With DFT-r2SCAN, we obtain for rhombohedral Sr$_{3}$YbRhO$_{6}$ (R$\bar{3}$c) (absolute temperature 300 K) a lattice component of thermal conductivity (κ$_{l}$) of 5.3 W/(m K), a phonon thermal conductivity of the isotopically pure crystal of 5.3 W/(m K), a κ$_{lat}$ (grain size 100 nm) of 3.7 W/(m K), a lattice heat diffusivity of 2.1 mm²/s, a C$_{V}$ of 2.46 MJ/(m³ K) and a mode-heat-capacity-weighted average anharmonic linewidth as a percentage of frequency of 1.7. With r²SCAN+U, we obtain for orthorhombic Zn$_{3}$MnO$_{4}$ (Pmn2$_{1}$) a distance between the nearest zinc and oxygen atoms of 1.96 Å and a distance between the nearest manganese and oxygen atoms of 2.05 Å. With DFT-r2SCAN, we obtain for hexagonal CaZnSi(10$\bar{1}$1) (P$\bar{6}$m2) (remark: on the Zn side of (10−11), next to Ca) an E$_{a}$(H$_{2}$(g) dissociative adsorption, r2SCAN) of 0.024 eV, a kinetic barrier to dissociation of surface-bound H$_{2}$ with the r2SCAN meta-GGA of 0.12 eV and an E$_{TS}$(H$_{2}$ dissociation, r²SCAN) of 0.02 eV. With DFT-r2SCAN, we obtain for orthorhombic CaZn$_{2}$Al$_{4}$ (Cmmm) an imaginary part of the interband dielectric function at 3 eV of 17 and an imaginary part of the interband dielectric function at 5 eV of 2.7. Calculations on orthorhombic Fe$_{2}$Ni$_{3}$Pt$_{3}$ (Pmmm) with DFT-r2SCAN yield a principal EFG component V$_{zz}$ at the Fe site of 2.01 ×10²¹ V/m² and a η of the EFG at Fe of 0.93. With DFT-HSE06, we obtain for Ta2Ir5Co (Amm2) (remark: doubtful: it includes the strain energy of another functional's geometry) a heat of formation of -0.7 eV per atom. Calculations on trigonal CoFeSbO$_{6}$ (P$\bar{3}$1c) with r²SCAN+U yield an ab-plane effective electron mass of 0.99 mₑ and an effective electron mass in the c direction of 2.5 mₑ. Calculations on the orthorhombic CoGe$_{2}$(201)/tetragonal TaO$_{2}$(100) interface with r²SCAN+rVV10 yield a work of separation per unit area of 0.89 J/m², a minimum distance across the interface d$_{min}$ of 1.89 Å and a work function difference (film minus the substrate) of 0.44 eV. With r²SCAN+rVV10, we obtain for triclinic C$_{16}$H$_{11}$F$_{3}$O (P$\bar{1}$) a principal EFG component V$_{zz}$ at the O site of -17.4 ×10²¹ V/m², a η of the EFG at O of 0.15, an O quadrupolar coupling magnitude of 10.8 MHz and a highest pure quadrupole resonance frequency of oxygen of 3.22 MHz. With r²SCAN+rVV10, we obtain for K2Ca2BiSb (P4mm) a calculated minimum direct energy gap of 1.85 eV and a calculated band-gap energy (incl. SOC) of 1.44 eV. Calculations on YVO4 (I41/amd) (+1.5% shear strain between [001] and [100]) with HSE06+BSE yield an exciton binding energy (lowest direct state) of 1.062 eV, a photon energy of the first optically allowed exciton resonance of 4.071 eV and a n(589 nm) with excitonic effects of 2.101. Measurements on unstrained YVO4 (tetragonal, I41/amd) find a refractive index of 2.1 (single crystal, average index). With DFT-r2SCAN, we obtain for trigonal Ta$_{3}$CrGa$_{2}$C$_{2}$ (P3m1) an electronic density of states N(E$_{F}$) with SO coupling of 0.36 per eV per atom. With r²SCAN shifted to the HSE06 gap, we obtain for tetragonal BeGa$_{2}$S$_{4}$ (I$\bar{4}$) a direct absorption onset at α = 1 μm⁻¹ of 3.92 eV, a calculated absorption threshold measured from the band-gap energy of 0.04 eV, a direct absorption onset at α = 10 μm⁻¹ of 4.50 eV, an absorption coefficient at 589 nm from direct transitions of 0.00 per μm and an ideal solar cell efficiency η (thickness L = 0.5 μm, direct absorption) of 0.1 %. Calculations on the 119Sn Mössbauer effect in rhombohedral SnPo (R3m) with r²SCAN+rVV10 yield a Sn Mössbauer isomer shift with respect to CaSnO$_{3}$ or SnO$_{2}$ of 3.31 mm/s. With DFT-r2SCAN, we obtain for monoclinic iron distannide (C2/m) a modulus of the Fe atomic spin moment with SO coupling of 2.50 μB and a net spin moment with SOC of 2.26 μB per formula unit. Calculations on triclinic CsCeSn$_{2}$Cl$_{8}$ (P$\bar{1}$) with DFT-HSE06 yield a calculated band-gap energy of 4.2 eV. With r²SCAN+rVV10, we obtain for Sr4SbTe2Br (I4/mmm) a ΔE(VB1–VB2) of 0.00 eV. Calculations on CuWO4 (P-1) with r²SCAN+U yield a Neel temperature of 15 K, a mean-field critical temperature of 30 K, a θ$_{CW}$ of -26 K, a bandwidth of spin-wave excitations of 15 meV, a largest spin-wave velocity of 8.1 km/s and a slowest magnon speed of 2.2 km/s. As measured, CuWO4 (P-1) has a Néel temperature of 23 K. Calculations on tetragonal Pt$_{12}$Sn$_{3}$Bi (P4/mmm) with DFT-r2SCAN yield a real part of the dielectric function at 633 nm of 14 and an ε$_{2}$ at 633 nm of 43. With DFT-r2SCAN, we obtain for monoclinic Rb$_{2}$Tl$_{2}$ZnF$_{6}$ (C2/m) a V/N of 21 A^3/atom. Calculations on hexagonal TiCuGa (P$\bar{6}$m2) with DFT-r2SCAN yield a Bader volume averaged over Ti sites of 11.0 Å3, a Bader volume averaged over Cu sites of 15.3 Å3 and a Bader volume averaged over Ga sites of 16.8 Å3. With DFT-r2SCAN, we obtain for PtCuSb (Cmce) a Sb quadrupolar coupling magnitude of 113 MHz and a highest pure quadrupole resonance frequency of antimony of 31.3 MHz. With r²SCAN with spin–orbit coupling, we obtain for orthorhombic CsLiTiO$_{3}$ (Cmcm) a spin splitting ΔE$_{VB}$ of 0.00 meV, a linear-in-k valence-band spin-splitting parameter of 0.00 eV Å, a conduction-band spin splitting of 0.00 meV and a conduction band spin splitting parameter α$_{c}$ of 0.00 eV Å. With DFT-r2SCAN, we obtain for Ca4LaO(BO3)3 (Cm) a convex hull distance ΔE$_{hull}$ of 1 meV atom⁻¹, a cohesion energy of 6.51 eV per atom and a mass per unit volume of 3.51 g/cm³. With DFT-r2SCAN, we obtain for tetragonal Mg$_{4}$Ga$_{2}$N (I4$_{1}$/amd) a bulk modulus K of 74 GPa. With r²SCAN shifted to the HSE06 gap with spin–orbit coupling, we obtain for cubic FrPaTe$_{3}$ (Pm$\bar{3}$m) a zero-frequency electronic refractive index of 3.70, an electronic part of the relative permittivity (ε$_{el}$) of 13.7, a RI at 589 nm of 2.83, a direct absorption onset at α = 1 μm⁻¹ of 0.53 eV, a calculated absorption threshold measured from the band-gap energy of 0.05 eV and a direct absorption onset at α = 10 μm⁻¹ of 0.74 eV. Calculations on orthorhombic Mn$_{2}$CuSnGe (Pmma) with DFT-r2SCAN yield an elastic modulus c$_{11}$ of 181 GPa, an elastic modulus c$_{12}$ of 33.5 GPa, an elastic modulus c$_{13}$ of 38.4 GPa, an elastic modulus c$_{22}$ of 174 GPa, an elastic modulus c$_{23}$ of 41.8 GPa and an elastic modulus c$_{33}$ of 177 GPa. With r²SCAN with spin–orbit coupling, we obtain for negative charge carriers (e⁻) in tetragonal Be$_{2}$SeS (P$\bar{4}$m2) a thermopower at 900 K for a doping level of 1e+18 cm⁻³ of -524 μV K⁻¹, a thermopower at 900 K for a doping level of 1e+19 cm⁻³ of -330 μV K⁻¹ and a thermopower at 900 K for a doping level of 1e+20 cm⁻³ of -164 μV K⁻¹. With DFT-HSE06, we obtain for CaSnN2 (P4/nmm) (on the lattice of CaZrN2) a calculated band-gap energy of 1.6 eV. In experiments on unstrained CaSnN2 (R-3m), the band gap is 2.3 eV (UV-vis diffuse reflectance). Calculations on hexagonal close-packed xenon with DFT-HSE06 yield a calculated band-gap energy of 7.4 eV. In experiments on Xe (solid), the band gap is 9.28 eV (Wannier exciton series limit, exciton absorption spectra). With r²SCAN+rVV10, we obtain for the monoclinic NbSb$_{2}$(20$\bar{1}$)/orthorhombic NbB(111) interface a work of separation per unit area of 2.39 J/m², a minimum distance across the interface d$_{min}$ of 2.39 Å and a work function difference (film minus the substrate) of 0.57 eV. With DFT-HSE06, we obtain for NaAlSe2 (C2/c) a calculated minimum direct energy gap of 3.35 eV and a calculated band-gap energy (incl. SOC) of 3.35 eV.